Computed values

With r²SCAN, we obtain for Sr2AlO3F in P4/nmm a high-frequency dielectric constant of 3.09, an ionic dielectric constant ε_ion of 8.51, a refractive index (RI) of 1.76, a refractive index anisotropy (Δn) of 0.013, a normal-incidence reflectivity from ε_∞ of 0.075 and an α_e of 8.98 Å³ per formula unit.
With HSE06, we obtain for C2H3CuN4 in P21/c a high-frequency dielectric constant of 3.27, a refractive index (RI) of 1.81, a refractive index anisotropy (Δn) of 0.266, a normal-incidence reflectivity from ε_∞ of 0.083 and an α_e of 9.29 Å³ per formula unit.
With r²SCAN, we obtain for BeS in P63mc a high-frequency dielectric constant of 4.94, an ionic dielectric constant ε_ion of 2.12, a refractive index (RI) of 2.22, a refractive index anisotropy (Δn) of 0.003, a normal-incidence reflectivity from ε_∞ of 0.144 and an α_e of 3.91 Å³ per formula unit.
Calculations on monoclinic Al10PdBa3O20 in C2/m, No. 12 with HSE06 yield a high-frequency dielectric constant of 3.18, a refractive index (RI) of 1.78, a refractive index anisotropy (Δn) of 0.059, a normal-incidence reflectivity from ε_∞ of 0.079 and an α_e of 42.5 Å³ per formula unit.
Calculations on Ba2Ag5BiS6 in C2/m with r²SCAN (remark: has imaginary modes) yield a high-frequency dielectric constant of 7.62, a refractive index (RI) of 2.76, a refractive index anisotropy (Δn) of 0.251, a normal-incidence reflectivity from ε_∞ of 0.219, an α_e of 54.5 Å³ per formula unit and a highest polar longitudinal optical phonon frequency of 330 cm^-1.
With HSE06, we obtain for hexagonal tungsten diselenide in P-6m2, No. 187 a high-frequency dielectric constant of 10.8, a refractive index (RI) of 3.28, a refractive index anisotropy (Δn) of 1.370, a normal-incidence reflectivity from ε_∞ of 0.284 and an α_e of 11.7 Å³ per formula unit. Measurements on WSe2 (P63/mmc) find a refractive index of 4.5. Measurements on WSe2 (layered, uniaxial, P63/mmc) find a size of the birefringence of 1.34 (at 1550 nm, optically negative, spectroscopic ellipsometry).
Calculations on cubic HfZnF6 in Fm-3m, No. 225 with r²SCAN (remark: has imaginary modes) yield a high-frequency dielectric constant of 2.07, a refractive index (RI) of 1.44, a refractive index anisotropy (Δn) of 0.000, a normal-incidence reflectivity from ε_∞ of 0.032, an α_e of 8.13 Å³ per formula unit and a highest polar longitudinal optical phonon frequency of 623 cm^-1.
Calculations on scheelite-type UGeO4 with r2SCAN+U and HSE06 yield a high-frequency dielectric constant of 4.39, an ionic dielectric constant ε_ion of 18.9, a refractive index (RI) of 2.09, a refractive index anisotropy (Δn) of 0.062, a normal-incidence reflectivity from ε_∞ of 0.125 and an α_e of 9.30 Å³ per formula unit.
Calculations on pyrochlore dysprosium titanate with r²SCAN yield a high-frequency dielectric constant of 5.42, a refractive index (RI) of 2.33, a refractive index anisotropy (Δn) of 0.000, a normal-incidence reflectivity from ε_∞ of 0.159 and an α_e of 18.2 Å³ per formula unit. In experiments on Dy2Ti2O7 (Fd-3m), the electronic permittivity is 5 (parameter of oscillator fit to infrared reflectivity).
Calculations on trigonal VBaTeO6 in P-31c, No. 163 with HSE06 yield a high-frequency dielectric constant of 3.64, a refractive index (RI) of 1.91, a refractive index anisotropy (Δn) of 0.244, a normal-incidence reflectivity from ε_∞ of 0.097 and an α_e of 15.0 Å³ per formula unit.
Calculations on orthorhombic CuBa2O3 in Immm, No. 71 with PBEsol+U yield a high-frequency dielectric constant of 8.49, an ionic dielectric constant ε_ion of 11.3, a refractive index (RI) of 2.91, a refractive index anisotropy (Δn) of 1.800, a normal-incidence reflectivity from ε_∞ of 0.239 and an α_e of 17.0 Å³ per formula unit.
Calculations on CaSbF5 in P21/c with r²SCAN yield a high-frequency dielectric constant of 2.54, an ionic dielectric constant ε_ion of 8.28, a refractive index (RI) of 1.59, a refractive index anisotropy (Δn) of 0.066, a normal-incidence reflectivity from ε_∞ of 0.053 and an α_e of 8.24 Å³ per formula unit.